Calculated properties

According to DD-RSH-CAM, a vacancy on the Te sublattice (V_{Te}) in tetragonal La2Ag2O2TeSe (P4mm) has a trap level E_t − E_v (2+/+) of 0.81 eV, a trap depth E_c − E_t (2+/+) of 1.55 eV, a trap level E_t − E_v (+/0) of 0.82 eV and a donor ionization energy (+/0) of 1.55 eV. According to BEEF-vdW, scheelite-type hafnium germanate has a cell volume per atom of 10.7 A^3/atom. Measurements on it find a volume of 10.34 Å³/atom (diffraction). At the DFT-HSE06 level, orthorhombic Sr2CuTiS5 (Cmc2_1) shows a calculated electronic band gap of 0.00 eV. According to r2SCAN+rVV10, NiAu4S3 (P-1) has a formation enthalpy of -0.13 eV/atom. At the rVV10 level, corundum-type chromia (remark: in its own antiferromagnetic order) shows a magnetic moment per atom of 0.00 μB per atom. According to DFT-r2SCAN, orthorhombic MgAlRhO4 (Imma) (temperature: 300, grain: 20) has a lattice thermal conductivity κ_L in the c direction at 300 K from the phonon BTE with the r2SCAN functional of 45.52 W/mK. At the r2SCAN shifted to the HSE06 gap level, tetragonal CaCu2SiSe4 (I-42m) shows a long-wavelength index of refraction of 2.54, a high-frequency dielectric constant of 6.46, an index of refraction n for 589 nm light of 2.74, a Δn (long-wavelength limit) of 0.065, a birefringence at 589 nm of 0.064 and a photon energy at which the direct absorption coefficient reaches 1 μm⁻¹ of 2.66 eV. According to DFT-r2SCAN, Heusler ScCu2In (Fm-3m) (-1% biaxial strain in the (001) plane) (remark: without LO-TO splitting) has a maximum zone-center phonon frequency (no LO-TO splitting) of 241 cm^-1. According to DFT-r2SCAN, tetragonal Rh2TiGa (I4/mmm) (remark: metallic, and in good metals electrons carry most of the heat) has a κ_e (Wiedemann–Franz, 300 K) of 26 W/mK, a ratio of bulk to shear moduli (K/G) of 2.22, a v_l of 6.03 km s⁻¹, a transverse wave speed c_T of 3.20 km s⁻¹, a mean sound speed of 3.58 km s⁻¹, a Debye temperature of 441 K and an amorphous limit of the lattice thermal conductivity of 1.2 W/mK. According to DFT-PBEsol, trigonal Sc3Te2Se (P-3m1) has a C33 of 102.1 GPa, a C44 of 58.60 GPa, a Hill-averaged Poisson ratio of 0.296, a polycrystalline longitudinal elastic wave velocity v_l of 4.638 km s⁻¹, a polycrystalline transverse sound velocity of 2.496 km s⁻¹ and a Debye temperature Θ_D from the average sound velocity of 292.6 K. According to DFT-r2SCAN, monoclinic Sr2Mg2Au (C2/c) has a calculated E_gap with SO coupling of 0.00 eV. According to r2SCAN with HSE06 band edges, Ti-site Al (Al_{Ti}) in orthorhombic TiGeO4 (Cmmm) (in the growth that favours it most) (remark: further charges may be stable) has a defect formation energy at the valence band maximum (q = -1) of 1.90 eV. According to HSE06 with spin–orbit coupling, the Ge/GaP0.625As0.375 heterojunction, strained to GaAs (110) (remark: this method failed a lab check: barrier for electrons) has a conduction band offset E_c(GaP0.625As0.375) − E_c(Ge) of 0.223 eV. According to r2SCAN+rVV10, tetragonal Ba2NiBi5 (I4mm) has a 5d-projected local density of states at the Fermi level per eV per barium atom of 0.29, a 3d-projected local density of states at the Fermi level per eV per nickel atom of 0.46, a 6s-projected local density of states at the Fermi level per eV per bismuth atom of 0.028 and a 6p-projected local density of states at the Fermi level per eV per bismuth atom of 0.47. According to r2SCAN+rVV10, rhombohedral KNa2BiCl6 (R3) has a V_zz at the K nucleus of 0.77 ×10²¹ V/m², a η_Q(K) of 0.00, an unsigned quadrupole coupling constant (QCC) of K of 1.12 MHz, a highest K NQR frequency of 0.559 MHz, a V_zz at the Bi nucleus of -2.54 ×10²¹ V/m² and a η_Q(Bi) of 0.00. According to vdW-DF-C09, orthorhombic TlLiCu2Br4 (I222) has a lowest optical phonon frequency at Γ (imaginary shown as negative) of 22.82 cm^-1. At the DFT-r2SCAN level, tetragonal La2Pd2O5 (P4_2/m) shows a number of 2p electrons per oxygen atom in filled states of 4.8 and an O 2p-band center vs. VBM (occupied states) of -3.13 eV. According to r2SCAN+U, tetragonal Ba2CrZrO6 (I4/mmm) has a ∂E_g/∂p of -0.6 meV/GPa, a calculated dE_g/d ln V of 0.10 eV, a calculated direct band gap deformation potential ∂E_g,dir/∂ln V of 0.10 eV, a d ln M/d ln V of 0.60 and a bulk modulus −V(∂P/∂V) of 170 GPa. According to DFT-r2SCAN, TiV(PO4)3 (R3c) has a Bader volume averaged over Ti sites of 6.6 Å^3, a Bader volume averaged over V sites of 6.2 Å^3, a Bader volume averaged over P sites of 2.8 Å^3 and a Bader volume averaged over O sites of 15.8 Å^3. At the DFT-r2SCAN level, rhombohedral AuRuF6 (R-3) (remark: elastically unstable) shows a C11 of 25.5 GPa, a C12 of 18.2 GPa, a C13 of 18.1 GPa, a C33 of 26.5 GPa, a C44 of -1.0 GPa and a C14 of -0.2 GPa. According to DFT-HSE06, MnP-type palladium monosilicide (Pnma) has a calculated electronic band gap of 0.00 eV. In the lab, it shows a band gap of 0 eV (B31, a metal, no gap). At the r2SCAN+D3(BJ) level, Bi-site Zr (Zr_{Bi}) (site 2 of 2) in rhombohedral Bi3Se4 (R-3m) (1 in 12) shows a density of states within about 0.4 eV of the Fermi energy of 0.503 states/eV per atom. At the DFT-HSE06 level, a vacancy on the Zr sublattice (V_{Zr}) in orthorhombic Pb3ZrTi2O9 (Pmm2) (remark: further charges may be stable) shows a trap level E_t − E_v (0/2-) of 0.62 eV, a trap depth E_c − E_t (0/2-) of 2.77 eV, a trap level E_t − E_v (2-/4-) of 0.70 eV and a trap depth E_c − E_t (2-/4-) of 2.69 eV. According to DFT-r2SCAN, SrAg2SnSi (I4mm) has a real permittivity ε′ at 633 nm of 3.5 and an imaginary part of the relative permittivity at 633 nm of 8.6. According to DFT-r2SCAN, tetragonal Ca2PdPt3Sb4 (P-4m2) has a 3d-projected local density of states at the Fermi level per eV per calcium atom of 0.27, a 4d-projected local density of states at the Fermi level per eV per palladium atom of 0.36, a 5d-projected local density of states at the Fermi level per eV per platinum atom of 0.31, a 5s-projected local density of states at the Fermi level per eV per antimony atom of 0.069 and a 5p-projected local density of states at the Fermi level per eV per antimony atom of 0.44. At the HSE06 with spin–orbit coupling level, the Al0.5In0.5P/GaAs heterojunction, strained to GaAs (001) shows a conduction band offset E_c(GaAs) − E_c(Al0.5In0.5P) of -0.136 eV, a valence band offset E_v(Al0.5In0.5P) − E_v(GaAs) of -0.759 eV, a calculated energy gap of Al0.5In0.5P of 2.20 eV and a calculated energy gap of GaAs of 1.30 eV. In the lab, the interface of GaAs with In0.5Al0.5P shows a conduction band offset of 0.31 eV (In0.5Al0.5P's edge is the higher) and a valence band offset of 0.62 eV (GaAs's edge is the higher). According to r2SCAN+U, trigonal YCoTeO6 (P-31c) (at 600 K) has a phonon thermal conductivity in the a direction inside one 100 nm grain of 5.6 W/mK, a κ_L along b in a single 100 nm grain of 5.6 W/mK and a lattice thermal conductivity along the c axis within a single 100 nm grain of 3.8 W/mK. According to DFT-r2SCAN, K3PrTb2O6 (C2/m) has a conduction-band density-of-states effective mass of 1.4 mₑ, a CB effective density of states at 300 K of 4.1e+19 cm⁻³, an energy separation between the two lowest conduction bands of 0.69 eV, a m_h* of 3.1 mₑ, a valence-band density-of-states effective mass of 5.5 mₑ and a valence band effective density of states N_v at 300 K of 3.2e+20 cm⁻³. According to r2SCAN+rVV10, Bi-site vanadium in rhombohedral BiAlO3 (1 in 8) (remark: doubtful: the run may have ended in a false, metastable or unconverged electronic or spin state) has a calculated energy gap between occupied and unoccupied states of 0.000 eV. At the DFT-r2SCAN level, YHf4Ir5 (P4/mmm) shows a spectral width of the indefinite-permittivity range of 0.05 eV and an average interband ε₂ between 800 and 2500 nm of 35. According to DFT-r2SCAN, monoclinic trinickel boride (P2_1/m) (remark: metallic, and in good metals electrons carry most of the heat) has a ratio of bulk to shear moduli (K/G) of 3.40, a v_l of 6.23 km s⁻¹, a transverse wave speed c_T of 2.86 km s⁻¹, a mean sound speed of 3.22 km s⁻¹, a Debye temperature of 456 K and an amorphous limit of the lattice thermal conductivity of 1.5 W/mK. At the DFT-r2SCAN level, orthorhombic RbPuF4 (Pnma) shows a conduction-band density-of-states effective mass of 45 mₑ, a CB effective density of states at 300 K of 7.5e+21 cm⁻³, an energy offset of the next same-spin conduction band of 0.00 eV, a valence-band density-of-states effective mass of 36 mₑ, a valence band effective density of states N_v at 300 K of 5.4e+21 cm⁻³ and a separation of the two highest valence bands in the VBM spin channel of 0.00 eV.